Calculated properties

crystal  symmetry  case  measured  theory  remark  result
Cu1 H3 Na2  Cmce  -  -  DFT (r2SCAN)  -  computed least direct gap 2.91 eV
Ta3 W1  Cmmm  (111) face, outermost layer a half-occupied layer of W, subsurface Ta  -  DFT (r2SCAN)  -  outer atoms move out from slab middle (W) -0.34 Å
In(TeO3)Br  Pmn21  -  -  DFT (r2SCAN)  -  density 4.67 g/cm³; energy above competing phases 12 meV/atom; cohesive energy 3.72 eV/atom
Cs2KMoBr6  Fm-3m  -  -  DFT (PBEsol)  doubtful: two programs disagree under PBEsol  largest spin moment on one atom 2.383 μB
Cd4Pb3S6Se  R3m  -  -  DFT (PBEsol)  -  formation energy -0.46 eV/atom
Cu2 Ga1 Zn1  Pmmn  -  -  DFT (r2SCAN)  -  nearest neighbours (Cu–Ga) 2.57 Å; nearest neighbours (Cu–Zn) 2.58 Å
Re3N  P-6m2  -  -  DFT (r2SCAN)  -  resistivity times mean free path along worst axis 10.4 ×10⁻¹⁶ Ω m²
orthorhombic CaSc2O4(100)/monoclinic Ga2O3(100) junction  -  -  -  r²SCAN+rVV10 with HSE06 band edges  -  valence offset (film less substrate) 0.905 eV; conduction offset (film less substrate) 1.93 eV
Sb2 Te3  I4_1md  in the unit cell of In2Te3  -  PET-OMat-S (machine-learned potential)  -  lowest optical phonon at the zone centre (negative if imaginary) -47.75 cm⁻¹
Mg2As2O5  P-1  -  -  DFT (r2SCAN)  -  elastic constant (C44) 37.3 GPa; elastic constant (C55) 48.4 GPa; elastic constant (C66) 29.2 GPa; elastic constant (C14) -9.5 GPa; elastic constant (C15) -1.4 GPa; elastic constant (C16) -8.3 GPa
Pd5Ag7  C2/m  (100) surface, 6.4 Å film  -  SevenNet-0 (machine-learned potential)  -  surface energy 1.19 J/m2
Ag1 As1 O5 Sn1  C2/c  O 1s core level  -  hybrid DFT (HSE06)  -  binding energy from the valence band top 528.43 eV
Cd1 Rh1 Sn1  Fddd  (011) face  -  RPBE  on (011), next to Rh  barrier to splitting adsorbed H2 in RPBE 0.04 eV; energy of H2's fragments side by side in RPBE -0.18 eV
La0.5Bi0.5Al0.5Sc0.5O3/Sr0.5Pb0.5Sn0.5Ti0.5O3 heterostructure grown on K0.5Ag0.5NbO3(001)  -  -  -  a dielectric-dependent hybrid + spin-orbit coupling  -  hole barrier from the first layer into the second -0.202 eV; computed first layer's gap 3.88 eV; computed second layer's gap 3.84 eV
R-3m MoB2(01-12) on Fm-3m MgO(100)  -  -  -  r²SCAN+rVV10  this method failed a lab check: work of separation  work of separation 1.39 J/m²
Ir1 Ni3  Imm2  -  -  DFT (r2SCAN)  -  states at Fermi level with spin-orbit coupling 1.34 per eV per atom; cohesive energy with spin-orbit coupling 4.99 eV/atom
β-Si3N4  P6_3/m  He_i diffusion, charge state 0  -  hybrid DFT (HSE06)  -  migration barrier (along [0 0 1]) 0.00 eV
cotunnite-type CaH2  -  (100) face, outermost layer H, subsurface H and Ca, from the bulk band edges  -  DFT (r2SCAN)  -  surface electron affinity 2.07 eV
Rb2Ni(H2P2O7)2·2H2O  P-1  temperature: 300 K  -  r²SCAN+U  -  frequency below which heat is carried (50%) 39 cm-1
rock-salt NpN  -  -  ordered moment = 1.4 μB (for Np, on a polycrystal)  r²SCAN+SOC  -  density of states within about 0.2 eV of the Fermi level 1.143 states/eV per atom; largest spin moment on one atom 2.942 μB; largest orbital moment on one atom, in size 1.692 μB
Fe1 Pd2 Pt1  P2_1/m  -  -  DFT (r2SCAN)  -  states at the Fermi level per eV per atom of its element (Fe 3d) 0.69; states at the Fermi level per eV per atom of its element (Pd 4d) 0.37; states at the Fermi level per eV per atom of its element (Pt 5d) 0.34
Ca1 H4 K1 Rb1  I4mm  -  -  hybrid DFT (HSE06)  -  elastic constant C33 36.89 GPa; elastic constant C44 12.14 GPa; Poisson's ratio (Hill average) 0.210; longitudinal speed of sound in a polycrystal 4.397 km/s; transverse speed of sound in a polycrystal 2.664 km/s; elastic Debye temperature 319.9 K
Fe7Co  R-3m  -  -  DFT (r2SCAN)  -  density 8.06 g/cm³
B2 S3  R-3c  -  -  r²SCAN+rVV10  -  field gradient Vzz (B) 2.33 ×10²¹ V/m²; field gradient's asymmetry (B) 0.00; quadrupole coupling size (B) 2.28 MHz; highest NQR line (B) 1.14 MHz; field gradient Vzz (S) 11.7 ×10²¹ V/m²; field gradient's asymmetry (S) 0.12